monoclinic SrSnS2 in Cm | r²SCAN+SOC (remark: The undoped crystal's own electrons and holes change the coefficient by 10 μV/K or more up to 10¹⁸ per cm³ at 900 K, and the second set's often at heavier doping and lower temperature too. Those values hang on the gap, and on giving electrons and holes the same relaxation time. r2SCAN usually makes a gap too narrow. HSE06 gives these bands a gap of 0.82 eV) | Seebeck coefficient α at 600 K without doping: -6 uV/K | Seebeck coefficient α at 900 K without doping: -17 uV/K
monoclinic Gd(OH)S in P2_1/m | r²SCAN | electron effective mass m*: 2.30 m₀
orthorhombic Hg2ZnS3 in Cmc2_1, S-on-Zn antisite | r²SCAN with HSE06 band edges (remark: further charges may be stable) | (3+/2+) charge transition level above the VBM: 0.13 eV | (3+/2+) charge transition level below the CBM: 1.12 eV | (2+/+) charge transition level above the VBM: 0.43 eV | (2+/+) charge transition level below the CBM: 0.82 eV | (+/0) charge transition level above the VBM: 0.83 eV | (+/0) charge transition level below the CBM: 0.43 eV
C12H22Cl2CoN2O12 in P-1 | r²SCAN+U+rVV10 shifted to the HSE06 gap | n(0): 1.67 | electronic part of the relative permittivity (εel): 2.80 | index of refraction at 589 nm: 1.71 | Δn (long-wavelength limit): 0.334 | birefringence (λ = 589 nm): 0.381 | reciprocal dispersive power: 25
monoclinic Nb6Ru5Ir in Cm | r²SCAN | DOS at EF: 0.51 per eV per atom
a-Ta0.68Zr0.18Al0.14O2.27 | r²SCAN+rVV10 (remark: a learned potential made the glass) | phonon heat capacity Cv(100 K) in the harmonic approximation: 0.138 J/(g K) | phonon heat capacity Cv(150 K) in the harmonic approximation: 0.206 J/(g K) | phonon heat capacity Cv(200 K) in the harmonic approximation: 0.259 J/(g K) | phonon heat capacity Cv(250 K) in the harmonic approximation: 0.300 J/(g K) | phonon heat capacity Cv(300 K) in the harmonic approximation: 0.331 J/(g K) | phonon heat capacity Cv(400 K) in the harmonic approximation: 0.373 J/(g K)
lanthanum zirconium oxide pyrochlore, La-site Hf, in the growth that favours it most | r²SCAN with HSE06 band edges (remark: further charges may be stable) | defect formation energy ΔHD,q (q = +1, EF = EV): -3.37 eV | defect formation energy ΔHD,q (q = -1, EF = EV): 5.44 eV | defect formation energy ΔHD,q (q = -2, EF = EV): 10.27 eV | defect formation energy ΔHD,q (q = -3, EF = EV): 14.68 eV
monoclinic V4W3Mo4 in C2/m | r²SCAN | average net Bader charge per V atom: 0.69 e | average net Bader charge per W atom: -0.58 e | average net Bader charge per Mo atom: -0.26 e
orthorhombic RbCeAgS3 in Cmcm | r²SCAN+rVV10 shifted to the HSE06 gap | calculated E_onset − Eg: 0.22 eV | threshold energy for direct absorption of 10 per micrometer: 2.30 eV | direct optical absorption coefficient α at λ = 589 nm: 0.89 per μm | ideal PCE at 0.5 μm absorber thickness (direct transitions only): 17.9 %
triclinic ordered CuIn0.5Al0.5Se1.5S0.5 in P1 | r²SCAN | lowest zone-center optical phonon frequency (negative if imaginary): 61.59 1/cm
orthorhombic HfTi2Cu2NiAl3 in Amm2 | AM05 | N(E) within ~0.2 eV of EF: 0.552 states/eV per atom
tetragonal SrSiAs2 in I-42d | r²SCAN+rVV10 | slope of Eg versus pressure: -45.0 meV/GPa | calculated hydrostatic deformation potential of the gap (dE_g/dlnV): 2.09 eV | calculated hydrostatic deformation potential of the lowest direct gap (dE/d ln V): 6.02 eV | incompressibility K: 46.6 GPa
tetragonal Sc2MnGa in P4/mmm | PBEsol | lowest zone-center optical phonon frequency (negative if imaginary): 137.2 1/cm
trigonal CoPdNi4 in P3m1, -1.2% uniaxial strain along [11-20] | EAM (force field) | strain energy: 1.036 meV atom⁻¹ | stress along the uniaxial loading direction (positive for tension): -2.427 GPa
monoclinic La4Mn5Si4O22 in C2/m | r²SCAN+U | elastic constant C46: -4.4 GPa
orthorhombic LuSBr in Pmmn, at 300 K | r²SCAN+rVV10 | upper cut-off frequency enclosing 50% of the integrated spectral thermal conductivity κ(ω): 43 1/cm | upper cut-off frequency enclosing 90% of the integrated spectral thermal conductivity κ(ω): 120 1/cm
orthorhombic calcium magnesium orthosilicate in Pnma | r²SCAN shifted to the HSE06 gap | threshold energy for direct absorption of 1 per micrometer: 7.12 eV | calculated E_onset − Eg: 0.46 eV | threshold energy for direct absorption of 10 per micrometer: 7.89 eV | direct optical absorption coefficient α at λ = 589 nm: 0.00 per μm | ideal PCE at 0.5 μm absorber thickness (direct transitions only): 0.0 %
tetragonal Hf3Ni4Bi2Sb2 in I-42m | r²SCAN | electric field gradient Vzz at Ni: -3.06 ×10²¹ V/m² | nickel electric field gradient (EFG) asymmetry parameter: 0.31 | Ni quadrupolar coupling magnitude: 12.0 MHz | highest Ni NQR frequency: 6.10 MHz | electric field gradient Vzz at Bi: 17.9 ×10²¹ V/m² | bismuth electric field gradient (EFG) asymmetry parameter: 0.00
a-Hf0.51Si0.38Al0.11O1.94 | r²SCAN+rVV10 (remark: a learned potential made the glass) | phonon heat capacity Cv(100 K) in the harmonic approximation: 0.146 J/(g K) | phonon heat capacity Cv(150 K) in the harmonic approximation: 0.221 J/(g K) | phonon heat capacity Cv(200 K) in the harmonic approximation: 0.282 J/(g K) | phonon heat capacity Cv(250 K) in the harmonic approximation: 0.330 J/(g K) | phonon heat capacity Cv(300 K) in the harmonic approximation: 0.368 J/(g K) | phonon heat capacity Cv(400 K) in the harmonic approximation: 0.422 J/(g K)
tetragonal Cs2KMnCl6 in I4/mmm | HSE06 | largest sphere-integrated Mn moment magnitude: 3.72 Bohr magnetons
monoclinic Ta2O3(TeO3)2 in P2_1/c | r²SCAN | mean atomic volume: 14.9 Å³ per atom; vs measured: volume 14.55 Å³/atom (diffraction)
tetragonal KYCu2O4 in P4/mmm | r²SCAN+U | net magnetization: 0.00 μ_B/atom
tetragonal Mg4VO5 in I4/m, (001)-oriented surface, top layer Mg4VO5, then Mg4VO5, from the bulk band edges | HSE06 | surface ionization potential (IP): 2.87 eV
tetragonal ordered Sr1.5Ca0.5Mg in P4/mmm | r²SCAN | bulk modulus B0: 18 GPa
Na2Pb2OsO6 in C2/m | r²SCAN | μ_Os: 0.95 Bohr magnetons
VMnFeMg in F-43m | WC (remark: doubtful) | calculated band gap: 0.00 eV
triclinic C28H24N2O4Te4 in P-1 | rVV10 | mean atomic volume: 11.3 Å³ per atom
orthorhombic AgMgVO4 in Pnma, Mg-on-Ag antisite | r²SCAN with HSE06 band edges (remark: further charges may be stable) | (+/0) charge transition level above the VBM: 3.00 eV
Na2NiCrF7 in Imma, (110) surface, ending in half a plane of F over F and 2 F, from the bulk band edges | HSE06 | E_vac − E_CBM: 2.83 eV
orthorhombic LaY2Pt4 in Immm | r²SCAN | ρλ figure of merit along the worst transport axis: 24.4 ×10⁻¹⁶ Ω m²
monoclinic ScZr4Zn in C2/c | r²SCAN | ρλ figure of merit along the worst transport axis: 24.2 ×10⁻¹⁶ Ω m²
TaSi2(10-11)/Ni3Sn4(20-1) | r²SCAN+rVV10 | work of separation W_sep: 2.46 J m⁻² | minimum distance across the interface d_min: 2.17 Å | work function difference (TaSi2 minus Ni3Sn4): 0.28 eV